cubic LuH₂, +2.25% equibiaxial strain in (001) by r2SCAN => room-temperature resistivity 15 μΩ·cm; vs observed: unstrained LuH2 (cubic fluorite, Fm-3m): resistivity 9.3 μΩ cm (295 K, four-probe resistivity)
K₂TiF₆ (#164) by r2SCAN+D3(BJ)-ATM => calculated bandgap energy 5.5 eV
ordered Na₀.₅Li₀.₅BaSb (#31) by r2SCAN => net magnetization 0.0 μB/atom
Co₈Pt (#139) by r2SCAN => formation energy 0.0 eV per atom
BAlN2 (R-3m) by revPBE => electron band mass 0.44 m0
ZrNbNi₂Ga₂ (#189) by r2SCAN => formation energy -0.5 eV per atom
Cs4UO5 (I4/m) by PBEsol, harmonic => minimum PBEsol ω_opt at Γ (< 0 if imaginary) 44 cm^-1, PBEsol wavenumber of the highest mode at q = 0 with no LO-TO correction 644 cm^-1, lowest cell-doubling zone-boundary phonon frequency from PBEsol (imaginary frequencies given as negative) 13 cm^-1, PBEsol frequency of the most unstable phonon mode (negative, or 0 if no mode is unstable) 0 cm^-1, maximum phonon frequency (PBEsol) 700 cm^-1, PBEsol mean phonon frequency ⟨ω⟩ 198 cm^-1
TaVOs₂ (#225) by PBE => density ρ 16.86 g/cm^3, signed distance to the hull of all other phases (positive above) 64 meV atom⁻¹, cohesive energy of the solid 7.77 eV per atom, electronic DOS g(E_F) 1.29 per eV per atom
antifluorite Na₂S (#225) by r2SCANh => formation energy -1.3 eV per atom; vs observed: formation enthalpy -373.2 kJ/mol (298 K)
ordered Ta₀.₅Nb₀.₅P (#123) by r2SCAN => formation energy -0.6 eV per atom
CaCdSi₂O₆ (#15) by r2SCAN => V/N 12 Å³ per atom
RbScCl₂F₂ (#123) by HSE06 => calculated bandgap energy 6.1 eV